Simulation summary

Crystal; Symmetry; System; experimental value; Functional; Remark; Result
RbKCl2; P4/mmm, No. 123; +0.5% uniaxial strain along [100]; -; DFT (PBE); -; εs 6.2
beta-GaAlO3; -; +1.8% shear strain between [001] and [010]; -; DFT (PBEsol); -; "directionally averaged hole effective mass (harmonic mean) 4.118 mₑ; strain energy 0.566 meV/atom; τ_shear 1.022 GPa"
LiWO3F; C2/m, No. 12; -; -; HSE06 hybrid DFT; -; theoretical band gap 5.48 eV
Tl2(OH)Cl; P21/m; -; -; vdW-DF-cx; -; formation energy from the elements -0.90 eV atom⁻¹
2H-AgCoO2; P63/mmc, No. 194; -; -; GLLB-SC; -; theoretical minimum vertical band gap 1.772 eV
delafossite ScCuO2; R-3m; -; -; DFT (PBEsol); without LO-TO splitting; highest Γ-point phonon frequency 693 cm^-1
Na5Li(O2)3; P-6m2, No. 187; -; -; r2SCAN meta-GGA; -; V/N 11.7 A^3/atom
MgIn2; P-3m1, No. 164; -; -; r2SCAN meta-GGA; -; "mass density 5.80 g cm⁻³; ΔE vs. competing phases 43 meV/atom; cohesive energy 2.23 eV atom⁻¹; density of states at the Fermi level 0.39 per eV per atom"
Mn3IrH; P63/mmc, No. 194; double counting: fixed, kelvin: 600; -; PBEsol+DMFT at 600 K with a fixed double counting; -; magnetic-ion share of the DMFT DOS at the gap edge where that share is smaller (0 if gapless or if a wide band sets the gap) 0.0 %
GeSiO4; Cmmm, No. 65; (100) surface plane, 12.3 Å film; -; DFT (PBE); -; surface electron affinity (EA) 5.60 eV
KTaO3; Ima2, No. 46; compare: structure; "KTaO3 (Pm-3m): volume = 12.69 Å³/atom (298 K, diffraction); KTaO3 (perovskite, Pm-3m): formation enthalpy = -1408 kJ/mol (powder, calorimetry)"; DFT-LDA; -; "LDA equilibrium volume 14.98 A^3/atom; E_form calculated within the LDA -2.906 eV atom⁻¹"
Rb6O2Te; P-31m, No. 162; -; -; r²SCAN+rVV10; -; "mass density 3.30 g cm⁻³; cohesive energy 2.58 eV atom⁻¹"
LuNbC2; R-3m, No. 166; -; -; a learned potential, quasi-harmonic to first order, on a structure that the potential relaxed and DFT didn't; -; axial thermal expansivity (1/c)(dc/dT) at 300 K from an ML potential 6.9 ppm/K
Si2N2IBr; Pc, No. 7; -; -; r²SCAN+rVV10; -; "highest zone-centre vibrational wavenumber excluding the longitudinal-optical (LO) shift 966 cm^-1; frequency of the most intense Raman mode in the 120–400 cm⁻¹ range 146 cm^-1; Raman scattering efficiency of the strongest peak in the 120–400 cm⁻¹ range 432.0 10⁻⁹ per cm and steradian; total Raman dS/dΩ (non-LO modes, 120–400 cm⁻¹) 668.3 10⁻⁹ per cm and steradian; integrated intensity of the strongest Raman peak between 120 and 400 cm⁻¹ relative to the whole spectrum 34 %"
CoPtS2Br2; R-3m; -; -; r²SCAN+rVV10; -; "mass density 6.14 g cm⁻³; cohesive energy 3.88 eV atom⁻¹"
Au2TcBr6; I4/m, No. 87; -; -; r²SCAN+rVV10; -; "largest site-resolved magnetic moment 2.10 μ_B; saturation magnetisation μ_0M_s 0.00 T; FM stabilisation energy against the most favourable competing order -7 meV per magnetic atom"
CuAl2-type AgIn2; -; -; -; r2SCAN meta-GGA; -; ρ(300 K) 13.2 μΩ cm
IrPS; P213, No. 198; -; IrPS (pyrite type): density = 9.4 g/cm³ (298 K, X-ray density); r²SCAN+rVV10; -; "mass density 9.38 g cm⁻³; ΔE vs. competing phases 13 meV/atom; cohesive energy 5.62 eV atom⁻¹"
Rb3H2(OH); Cmc21, No. 36; -; -; r²SCAN+rVV10; -; "mass density 3.17 g cm⁻³; ΔE vs. competing phases 25 meV/atom; cohesive energy 2.52 eV atom⁻¹"
Bi2O2S; P-3m1, No. 164; -; -; GW (G₀W₀@PBE); -; theoretical band gap 2.06 eV
AgHF2; R-3m, No. 166; -; -; DFT (PBEsol); -; εs 7.2
DyRhIn5; P4/mmm, No. 123; -; -; r2SCAN meta-GGA; 4f levels left out; theoretical band gap 0.00 eV
Rh3PbBiS2; R-3m; -; -; DFT (PBEsol); -; formation energy from the elements -0.39 eV atom⁻¹
Co2(PO4)F; I41/amd, No. 141; -; -; r²SCAN+rVV10; -; FM stabilisation energy against the most favourable competing order -20 meV per magnetic atom
TmCoNi3B4; P21/m; no spin; -; DFT (PBE); -; "mass density 8.44 g cm⁻³; density of states at the Fermi level 0.56 per eV per atom"
AgLuSe2; P212121; -; -; r2SCAN meta-GGA; -; formation energy from the elements -1.35 eV atom⁻¹
TlCo2Se2; I4/mmm, No. 139; -; -; DFT (PBEsol); -; "mass density 8.45 g cm⁻³; density of states at the Fermi level 0.77 per eV per atom"
HgMnS2; R3m; -; -; r²SCAN+rVV10; -; "mass density 5.70 g cm⁻³; ΔE vs. competing phases 41 meV/atom; cohesive energy 3.22 eV atom⁻¹"
Rb2TiMo3O12; R32, No. 155; -; -; r2SCAN meta-GGA; -; formation energy from the elements -2.39 eV atom⁻¹
hcp Sc; -; at 6 GPa; Sc (P63/mmc) at ambient pressure: bulk modulus = 56 GPa (polycrystal, 298 K); DFT (PBEsol); -; bulk modulus K 76 GPa
Rb2GeBr4; I4/mmm, No. 139; -; -; r²SCAN+rVV10; -; formation energy from the elements -1.40 eV atom⁻¹
Te; -; (0001)-oriented slab, about 8 Å thick, with S for the outermost Te; -; DFT (PBEsol); doubtful; N(E) within ~0.2 eV of EF 0.350 states/eV per atom